Calculated properties

According to r²SCAN+D3(BJ), B2NP (Cm) (ε_[010] = -1.5%, uniaxial) has a lattice constant a of 5.755 Å, a b of 2.717 Å, a c-axis lattice parameter of 4.958 Å, a theoretical density of 2.912 g cm⁻³, a mean nearest-neighbour distance of 1.602 Å and a d_min(N–first shell) of 1.498 Å.

At the r²SCAN level, Cs4KLiGa2F12 (R-3m) shows a static relative permittivity of 7.2.

According to PBE barriers and bonds in kinetic Monte Carlo, Rh grown at 0.03 ML/s on Rh(100) held at 520 K has a decimal logarithm of the island density per square centimetre of 12.66 and a relative exposed seed area (1 ML deposited) of 13.8 %.

According to rev-vdW-DF2, ClI3Li4 (Pm-3m) (remark: doubtful: it includes the strain energy of another functional's geometry) has a mixing energy relative to LiCl and LiI in the Fm-3m structure of 56.40 meV per atom.

At the PBEsol level, In (I4/mmm) (at 2 GPa) shows a ρ(300 K) of 6.2 uOhm cm. In the lab, In (tetragonal, In type, I4/mmm) at ambient pressure shows a resistivity of 8 μΩ cm.

According to PBEsol, defective MoS2 monolayer with 2 extra C, 2 extra H and 2 missing S (model 814246) has an energy relative to the initial configuration of -0.15 eV.

At the r²SCAN+D4 level, Br2Cd3Se2 (P-4m2) shows a minimum splitting between the top two valence bands near the VBM of 0.00 eV, a hole effective mass in the lightest direction of 0.79 m_e, an effective hole mass mh* along the direction of largest mass of 3.62 m_e, an energy separation to the next band at the valence band maximum of 0.00 eV and a mean conduction-band effective mass parallel to the layers of 0.19 m_e.

According to LDA, TaVS5 (Pm) has a total magnetic moment per atom of 0.00 μ_B/atom.

At the r²SCAN+U level, Fe3Li5O10Si2 (P-1) shows a theoretical density of 4.03 g cm⁻³.

At the r²SCAN level, BaGe2O6Sr (C2/c) shows a mean atomic volume of 15.8 Å³ per atom.

At the derived from a calculation of effective masses (r²SCAN on HSE06+D3's structure, without spin-orbit coupling) level, Cl6Hg3Se2Zr (P2_1/c) shows a r2SCAN mean in-plane electron effective mass me* of 0.99 m_e.

According to HSE06, As3BrZn2 (C2/c) has a calculated minimum direct band gap of 2.33 eV, a theoretical density of 5.24 g cm⁻³ and an energy relative to the most stable decomposition products of 41 meV per atom.

At the HSE06@PBE level, AlBP2 (R3m) (ε_[0001] = +0.8%, uniaxial) shows a calculated minimum vertical band gap of 2.381 eV.

According to r²SCAN, CNNbV (R3m) has a theoretical density of 7.06 g cm⁻³, an energy relative to the most stable decomposition products of 135 meV per atom, a cohesion energy of 6.74 eV per atom and a density of states at the Fermi level of 0.42 per eV per atom.

At the r²SCAN level, SrTl5 (P-62m) shows a mean atomic volume of 30.8 Å³ per atom.

According to r²SCAN, Ag2Se (Pbcm) has a DOS effective mass of electrons mde of 0.73 m_e, a smallest principal value of the conduction-band effective mass tensor of 0.25 m_e, a largest principal value of the conduction-band effective mass tensor of 0.43 m_e, a CB to CB+1 separation ΔE at the CBM k-point of 0.51 eV, a hole DOS mass of 1.69 m_e and a hole effective mass in the lightest direction of 0.61 m_e. As measured, Ag2Se (P212121) has an electron mass of 0.12 m_e and a hole mass of 0.54 m_e.

According to HSE06, stannite Cu2ZnSiTe4 (I-42m) has a calculated minimum direct band gap of 1.11 eV. In experiments on it, the band gap is 1.47 eV (stannite, 300 K, direct).

At the r²SCAN level, Sn4O(PO4)2 (I-4) shows a theoretical density of 4.45 g cm⁻³, an energy relative to the most stable decomposition products of 75 meV per atom and a cohesion energy of 4.86 eV per atom.

According to PBEsol, AgAl (R-3m) (fixed AlCu cell) has a mean nearest-neighbour distance of 2.579 Å and a mean bond length between the Ag site and its 12 nearest neighbours of 2.663 Å.

At the PET-OMAD-S (machine-learned potential) level, HfIr3 (Pm-3m) shows a lowest q = 0 optical phonon frequency ν_opt (minus sign if imaginary) of 131.0 1/cm.

According to PET-OMat-S (machine-learned potential), AlAsGaSb (R3m) (biaxially strained by +1% in the (0001) plane) has a lowest q = 0 optical phonon frequency ν_opt (minus sign if imaginary) of 50.99 1/cm.

According to r²SCAN+rVV10, TiNbB2F2 (P3m1) has a calculated electronic band gap of 0.00 eV.

According to optB88-vdW, γ-AlTi (biaxially strained by +1.5% in the (001) plane) has a (ρλ)_ab of 8.265 10⁻¹⁶ Ω m², a bulk resistivity × MFP, c direction of 11.04 10⁻¹⁶ Ω m² and an avg. in-plane stress (+ = tension) of 2.320 GPa.

At the r²SCAN+D3(BJ) level, an ultrathin sheet of Mo4SSe7 (R3m) (1L nanosheet) shows a cleaving energy of 0.43 J/m^2.

According to rev-vdW-DF2, AcBiTe (P4/nmm) has a mean atomic volume of 35.0 Å³ per atom.

According to HSE06@PBE, wurtzite GaN (P63mc) (-0.75% biaxial strain in the (0001) plane) has a calculated minimum vertical band gap of 3.260 eV. Measurements on unstrained GaN (wurtzite, P63mc) find a band gap of 3.4 eV (optical).

According to PBEsol, Li2ScTa (Pmm2) (+1.5% uniaxial strain along [100], other dimensions held) has a calculated electronic band gap of 0.00 eV.

At the PBEsol level, CdHf2 (I4/mmm) shows a formation energy from the elements of -0.12 eV per atom.

According to r²SCAN, BaCs2O8W2 (C2/c) has a mean atomic volume of 20.1 Å³ per atom.

At the HSE06 level, K2O5Si2 (C2/c) shows a calculated electronic band gap of 5.96 eV.

According to rev-vdW-DF2, TlSe-type GaInSe2 has a total magnetic moment per atom of 0.00 μ_B/atom.

At the r²SCAN level, VCrB3 (Cmcm) (no spin) shows a theoretical density of 5.67 g cm⁻³, a cohesion energy of 5.98 eV per atom and a density of states at the Fermi level of 0.477 per eV per atom.